CuO4V2 (P-1) / PBE+U / maximum spin magnetic moment on a single atom: 1.850 μB
Mg3CdO4 (Pm-3m) / r2SCAN / calculated density: 4.884 g/cm3 / mean NN distance: 2.196 Å / cell parameter a: 4.393 Å / average bond length from Mg to its 6 closest atoms: 2.196 Å / average bond length from Cd to its 6 closest atoms: 2.196 Å
Li2N2Si (P-3m1) / HSE06 / theoretical band gap: 4.25 eV
Lu2Mn2Se5 (C2/m) / HSE06 / theoretical minimum direct band gap: 2.17 eV
pyrite FeS2 (Pa-3), at 20 GPa / PET-OMAD-S (machine-learned potential) (remark: without LO-TO splitting) / highest Γ-point phonon frequency: 498 cm-1 [experiment: FeS2 (pyrite, cubic, Pa-3) at ambient pressure: highest zone-centre phonon 430 cm⁻¹ (single crystal, 300 K, micro-Raman)]
Li5Co3O8 (R-3m), double counting: fixed, kelvin: 600 / PBEsol+DMFT at 600 K with a fixed double counting, paramagnetic / Eg (DMFT, paramagnetic): 0.0 eV / largest PM-state long-lived site magnetic moment along one axis calculated with DMFT: 0.6 μB / maximum DMFT instantaneous local moment √⟨m_z²⟩: 1.37 μB
body-centered cubic Nb / r2SCAN / volume: 18.0 Å^3/atom [experiment: volume 18.56 Å³/atom (diffraction)]
Cu2PtRh (I-4m2) / PBE / average DOS within approximately ±0.2 eV of the Fermi level: 1.206 states/eV per atom / average band velocity magnitude at EF: 1.946 10⁵ m/s / spin polarisation near the Fermi level: -15.12 % / maximum spin magnetic moment on a single atom: 0.386 μB
ReRhTi2 (Pm-3m) / r2SCAN / calculated density: 10.79 g/cm3 / density of states at the Fermi energy: 0.224 per eV per atom
Ba2Co2O5 (P-1) / r2SCAN+U / maximum on-site magnetic moment: 2.86 μB / magnetic polarization J: 0.04 T / energetic preference for ferromagnetism over the lowest-lying alternative ordering: -130 meV per magnetic atom
Pt3Ir (P-6m2) / r2SCAN / average DOS within approximately ±0.2 eV of the Fermi level: 1.712 states/eV per atom / average band velocity magnitude at EF: 3.170 10⁵ m/s / ħω_p (directional average): 6.774 eV / intraband plasma energy for polarisation parallel to the basal plane: 7.098 eV / c-axis Drude plasma frequency: 6.076 eV / ⟨ρλ⟩ (orientational average): 4.962 10⁻¹⁶ Ω m²
AgCs2Sb (Cmcm) / HSEsol / volume: 40.7 Å^3/atom
F5P (P63/mmc) / r2SCAN+D4 / calculated density: 2.70 g/cm3 / energy relative to the most stable decomposition products: -507 meV/atom
cubic O3SnSr (Pm-3m) / PBE (remark: doubtful) / ε(0): 90.5 [experiment: O3SnSr (Pnma): static permittivity 12 (ceramic)]
Al3AsN2 (P3m1) / PBEsol / volume: 13.5 Å^3/atom
L12 Pt3Sn (Pm-3m), at 6 GPa / PBEsol / cell parameter a: 3.974 Å / calculated density: 18.62 g/cm3 / mean NN distance: 2.810 Å / distance from tin to the closest atom in its first coordination shell: 2.810 Å / longest Sn bond length in the first coordination shell: 2.810 Å / ΔV/V0: -2.406 % [experiment: Pt3Sn (L1_2, Pm-3m) at ambient pressure: a = 4.01 Å (298 K)]
KLaO6Tc2 (Fm-3m) / r2SCAN / calculated density: 6.33 g/cm3 / crystal binding energy relative to isolated atoms: 5.71 eV per atom
CoFe (R-3m) / PBEsol / volume: 10.7 Å^3/atom [experiment: CoFe (Pm-3m): volume 11.66 Å³/atom (diffraction)]
AlInP2 (P-4m2) / PBEsol / volume: 22.8 Å^3/atom
BaC2CdO6 (P63/m) / r2SCAN / heat of formation: -1.95 eV per atom
Mg4Ni2O8Ti (I4/mmm) / r2SCAN+U / volume: 9.9 Å^3/atom
AgAsS2 (Cmc21) / HSE06 / theoretical band gap: 1.31 eV [experiment: AgAsS2 (phase not stated): band gap 1.95 eV]
AuCs2F6Fe (P4/mmm) / r2SCAN with spin-orbit coupling in second variation / orbital magnetic moment of the most magnetic atom (r2SCAN): 0.008 μB
AlBNP (P3m1), ε_biax = -3% in the (0001) plane, all other strains zero / PBE / ε(0): 10.0